Simulation summary

compound  space group  case  measured  method  remark  result
tetragonal MgZn2O3  I4/mmm, #139  -2.25% uniaxial strain along [001]  -  PBEsol  -  unit-cell parameter a 3.034 Å; unit-cell parameter c 12.44 Å; calculated density 5.891 g cm⁻³; mean distance to the closest neighbouring atom 2.070 Å; minimum first-shell distance around O 2.064 Å; first-shell O bond distance (max.) 2.145 Å
tetragonal InGaAl2N4  P-42m, #111  substitutional Pb impurity at the In site, 1 in 4  -  PBE  -  unit-cell parameter a 4.626 Å; unit-cell parameter c 4.620 Å; mean dopant-site bond length (CN = 4) 2.231 Å; relative variation of the volume per atom 1.757 %
tetragonal SiS2  I-42d, #122  -  a = 5.42, c = 8.718 Å (diffraction); SiS2 (orthorhombic, Ibam): density = 2.04 g/cm³  PBEsol  -  unit-cell parameter a 5.499 Å; unit-cell parameter c 8.606 Å; calculated density 2.353 g cm⁻³; mean distance to the closest neighbouring atom 2.141 Å; minimum first-shell distance around Si 2.141 Å; first-shell Si bond distance (max.) 2.141 Å
B1 ScS  -  -  a = 5.166 Å (diffraction), density = 3.59 g/cm³ (pycnometry)  PBEsol  -  unit-cell parameter a 5.146 Å; calculated density 3.753 g cm⁻³; mean distance to the closest neighbouring atom 2.573 Å
3C-GeC  -  substitutional N impurity at the C site, 1 in 16  -  r²SCAN  -  unit-cell parameter a 4.566 Å; mean dopant-site bond length (CN = 4) 2.013 Å; relative variation of the volume per atom -0.300 %
kotulskite (PdTe)  P63/mmc, #194  at 3 GPa  PdTe (NiAs-type hexagonal, P63/mmc) at ambient pressure: a = 4.152, c = 5.671 Å (powder X-ray diffraction); PdTe (kotulskite, nickeline type, P63/mmc) at ambient pressure: density = 9.18 g/cm³  PBEsol  -  unit-cell parameter a 4.126 Å; unit-cell parameter c 5.565 Å; calculated density 9.475 g cm⁻³; mean distance to the closest neighbouring atom 2.758 Å; minimum first-shell distance around Te 2.758 Å; first-shell Te bond distance (max.) 2.758 Å
tetragonal NiCu2Zn  P4/mmm, #123  -  a = 3.635, c = 3.635 Å (diffraction)  PBEsol  -  unit-cell parameter a 3.541 Å; unit-cell parameter c 3.647 Å; calculated density 9.119 g cm⁻³; mean distance to the closest neighbouring atom 2.504 Å
hexagonal K2Fe12P7  P-6, #174  -  -  PBE  -  unit-cell parameter a 9.175 Å; unit-cell parameter c 3.617 Å
Rh2O3(II)-type In2O3  -  -3.6% uniaxial strain along [001]  In2O3 (Pbcn): a = 7.929, b = 5.482, c = 5.59 Å (powder, on the paper's own axes); unstrained In2O3 (bcc, Ia-3): density = 7.18 g/cm³  PBEsol  -  unit-cell parameter a 8.098 Å; unit-cell edge length b 5.577 Å; unit-cell parameter c 5.413 Å; calculated density 7.543 g cm⁻³; mean distance to the closest neighbouring atom 2.129 Å; minimum first-shell distance around In 2.114 Å
tetragonal ZrSiO4  I41/amd, #141  -  a = 6.6, c = 5.98 Å (zircon, single crystal, high (undamaged) zircon)  PBEsol  doubtful  unit-cell parameter a 6.618 Å; ⟨d⟩ from the Zr site to its 8 NNs 2.197 Å
trigonal SnSi4C5  P3m1, #156  substitutional B impurity at the C site (site 3 of 5), 1 in 15  -  PBE  -  unit-cell parameter a 3.206 Å; unit-cell parameter c 13.22 Å; mean dopant-site bond length (CN = 4) 1.977 Å; relative variation of the volume per atom 1.385 %
Ti2NbVO8  Pmmm  +2% biaxial strain in the (100) plane  -  PBEsol  -  unit-cell parameter a 2.906 Å; unit-cell edge length b 6.663 Å; unit-cell parameter c 6.728 Å; calculated density 4.685 g cm⁻³; mean distance to the closest neighbouring atom 1.965 Å; minimum first-shell distance around O 1.948 Å
alpha-Li2O  -  -  a = 4.619 Å (antifluorite), density = 2 g/cm³ (293 K)  PBEsol  -  unit-cell parameter a 4.586 Å; calculated density 2.058 g cm⁻³; mean distance to the closest neighbouring atom 1.986 Å; avg. distance from O to its 8 NNs 1.986 Å
Sc2GaN3  P-3m1  -  -  PBEsol  -  unit-cell parameter a 3.128 Å; unit-cell parameter c 7.503 Å; calculated density 5.267 g cm⁻³; mean distance to the closest neighbouring atom 2.185 Å
2H-SiC  P63mc  -0.8% biaxial strain in the (11-20) plane  unstrained SiC (2H, P63mc): density = 3.2187 g/cm³ (298 K, from lattice parameters); unstrained SiC (α, hexagonal, P63mc): a = 3.082, c = 5.039 Å  PBEsol  -  unit-cell parameter a 3.059 Å; unit-cell parameter c 5.007 Å; calculated density 3.264 g cm⁻³; mean distance to the closest neighbouring atom 1.872 Å; minimum first-shell distance around Si 1.872 Å; first-shell Si bond distance (max.) 1.885 Å
tetragonal Ba2VNbO6  P4/mmm, #123  -1.5% uniaxial strain along [001]  -  PBEsol  -  unit-cell parameter a 4.032 Å; unit-cell parameter c 7.907 Å; calculated density 6.648 g cm⁻³; mean distance to the closest neighbouring atom 2.146 Å; minimum first-shell distance around V 1.981 Å; first-shell V bond distance (max.) 2.016 Å
α-Zr  -  at 4 GPa  Zr (P63/mmc) at ambient pressure: density = 6.51 g/cm³; Zr (hcp, P63/mmc) at ambient pressure: a = 3.22 Å (298 K)  PBEsol  -  unit-cell parameter a 3.136 Å; unit-cell parameter c 5.073 Å; calculated density 7.011 g cm⁻³; mean distance to the closest neighbouring atom 3.116 Å; minimum first-shell distance around Zr 3.116 Å; first-shell Zr bond distance (max.) 3.136 Å
cubic BN  F-43m, #216  -  a = 3.62 Å (zincblende, 298 K), density = 3.48 g/cm³ (cubic, theoretical full density)  PBEsol  -  unit-cell parameter a 3.608 Å; calculated density 3.510 g cm⁻³; mean distance to the closest neighbouring atom 1.562 Å; minimum first-shell distance around B 1.562 Å; first-shell B bond distance (max.) 1.562 Å
CdI2-type FeBr2  P-3m1, #164  +1% uniaxial strain along [11-20]  unstrained FeBr2 (P-3m1): density = 4.636 g/cm³ (298 K); unstrained FeBr2 (hexagonal, P-3m1): a = 3.74, c = 6.171 Å  rev-vdW-DF2  -  unit-cell parameter a 3.676 Å; unit-cell parameter c 6.198 Å; calculated density 4.906 g cm⁻³; mean distance to the closest neighbouring atom 2.598 Å; minimum first-shell distance around Br 2.598 Å; first-shell Br bond distance (max.) 2.609 Å
γ-MgAgSb  -  at 3 GPa  -  PBEsol  -  unit-cell parameter a 6.385 Å; calculated density 6.481 g cm⁻³; mean distance to the closest neighbouring atom 2.765 Å; minimum first-shell distance around Mg 2.765 Å; first-shell Mg bond distance (max.) 2.765 Å; volume change -3.963 %
hexagonal La2O2S  -  -  a = 4.052 Å (powder XRD), density = 5.87 g/cm³ (293 K)  PBEsol  -  unit-cell parameter a 4.016 Å; unit-cell parameter c 6.872 Å; calculated density 5.916 g cm⁻³; mean distance to the closest neighbouring atom 2.520 Å
1T-TiTe2  -  -  a = 3.777, c = 6.498 Å (CdI2 type, X-ray diffraction)  r2SCAN+D3(BJ)  -  unit-cell parameter a 3.781 Å; unit-cell parameter c 6.547 Å
HgBa2CuO4  P4/mmm  Au substituting for Cu, 1 in 4  -  LDA  -  unit-cell parameter a 3.861 Å; unit-cell parameter c 9.399 Å; mean dopant-site bond length (CN = 4) 2.002 Å; relative variation of the volume per atom 2.915 %
rhombohedral ZnSiS3  R3c, #161  -  -  PBE  -  unit-cell parameter a 6.077 Å; unit-cell parameter c 16.25 Å; calculated density 3.635 g cm⁻³; mean distance to the closest neighbouring atom 2.289 Å
D022 TaAl3  -  -  a = 3.84, c = 8.56 Å (DO22), density = 7.02 g/cm³ (298 K)  PBEsol  -  unit-cell parameter a 3.830 Å; unit-cell parameter c 8.505 Å; calculated density 6.971 g cm⁻³; mean distance to the closest neighbouring atom 2.708 Å; avg. distance from Ta to its 12 NNs 2.810 Å
BeZn2S2Se  P3m1  -1.5% biaxial strain in the (0001) plane  -  PBEsol  -  unit-cell parameter a 3.680 Å; unit-cell parameter c 9.291 Å; calculated density 4.309 g cm⁻³; mean distance to the closest neighbouring atom 2.221 Å; minimum first-shell distance around Zn 2.288 Å; first-shell Zn bond distance (max.) 2.413 Å
tetragonal TiO2  P42/nmc, #137  -  TiO2 (tetragonal): density = 4.27 g/cm³  PBE  -  unit-cell parameter a 3.394 Å; unit-cell parameter c 5.314 Å; calculated density 4.333 g cm⁻³; mean distance to the closest neighbouring atom 1.895 Å; avg. distance from Ti to its 4 NNs 1.895 Å
Cu3Au-type PtNi3  -  substitutional Ag impurity at the Pt site, 1 in 8  -  PBE  -  unit-cell parameter a 3.657 Å; mean dopant-site bond length (CN = 12) 2.612 Å; relative variation of the volume per atom 0.353 %
SnWO5  Cc  at 6 GPa  -  r²SCAN  -  unit-cell parameter a 12.88 Å; unit-cell edge length b 4.768 Å; unit-cell parameter c 5.454 Å; calculated density 7.897 g cm⁻³; minimum first-shell distance around Sn 1.934 Å; volume change -4.544 %
NbFeSb  F-43m  -  a = 5.956 Å (300 K, powder XRD)  PBEsol  -  unit-cell parameter a 5.888 Å; calculated density 8.804 g cm⁻³; mean distance to the closest neighbouring atom 2.549 Å
tetragonal TiTaW2  P4/mmm, #123  -  -  PBEsol  -  unit-cell parameter a 4.493 Å; unit-cell parameter c 3.175 Å; calculated density 15.45 g cm⁻³; mean distance to the closest neighbouring atom 2.751 Å
AlGaZnO4  Imma  -  -  r²SCAN  -  unit-cell parameter a 5.760 Å; unit-cell edge length b 5.835 Å; unit-cell parameter c 8.220 Å